| Compound | Space group | Case | Theory | Result | experiment |
|---|---|---|---|---|---|
| tetragonal niobyl phosphate (NbO(PO$_{4}$)) | P4/n, No. 85 | - | DFT (r2SCAN) | lattice thermal conductivity along the most conductive direction at 600 K (BTE, r2SCAN) 5.31 W/m·K; phonon mean free path at 50% cumulative lattice thermal conductivity at 600 K (BTE, r2SCAN) 8.7 nm; mean κ$_{lat}$ at 600 K with no phonon–isotope scattering (r2SCAN phonon BTE) 4.72 W/m·K; τ$_{4ph}$⁻¹/τ$_{tot}$⁻¹ for heat-carrying modes (r2SCAN-BTE, T = 600 K) 23 % | - |
| rock-salt cobalt monoxide | Fm$\bar{3}$m, No. 225 | - | r²SCAN+U+rVV10 | cell volume per atom 9.6 Å^3/atom | volume 9.68 Å³/atom (diffraction) |
| monoclinic C$_{3}$I$_{9}$Y$_{8}$ | C2/m, No. 12 | - | r²SCAN+rVV10 | largest principal plasma frequency 2.72 eV; plasma frequency anisotropy ω$_{p}$,max/ω$_{p}$,mid 7.1 | - |
| tetragonal lead titanium oxide | - | at 12 gigapascals | hybrid DFT (HSE06) | calculated min. direct gap 2.765 eV | - |